First-principles data

Q: What does r²SCAN give for K$_3$SbS$_3$ in P2$_1$3, cubic?
A: The V/N is 30.5 Å³ per atom.

Task: estimate the HSE result for the neutral point defect $\mathrm{O_{i}}$ in W$_4$TaN$_5$ in Cm, monoclinic (30-atom cell, from the pure elements) (remark: doubtful: it includes the strain energy of another functional's geometry).
Answer: ΔE$_f$ 3.21 eV

Q: What does HSE give for NbTaMo$_2$As$_6$ in Cm, monoclinic (at 12 GPa)?
A: The V/N is 16.5 Å³ per atom.

Task: estimate the r²SCAN result for ZrSiO4 in I41/amd.
Answer: effective mass of electrons 3.40 m₀

Q: What does r²SCAN give for In$_3$Pd$_2$ in P$\bar{3}$m1, trigonal (+2% uniaxial strain along [11-20]) (remark: doubtful: the k-mesh, or the interpolation on it, may be too coarse)?
A: The a-axis length is 4.548 Å and the c lattice constant is 5.542 Å.
When unstrained In3Pd2 (P-3m1) is measured, a = 4.537, c = 5.508 Å.

Q: What does HSE give for VSnMgCl$_6$ in P$\bar{3}$1c, trigonal?
A: The calculated lowest direct bandgap is 3.42 eV and the calculated band gap including spin-orbit coupling is 3.19 eV.

Task: estimate the r²SCAN+U result for BaVSi2O7 in Cmcm (at 300 K).
Answer: wavenumber below which vibrational modes carry 50% of the heat current 68 cm-1 and wavenumber below which vibrational modes carry 90% of the heat current 339 cm-1

Task: estimate the r²SCAN+U result for GeVO4 in I41md.
Answer: shear modulus G 142 GPa and modulus of elasticity 360 GPa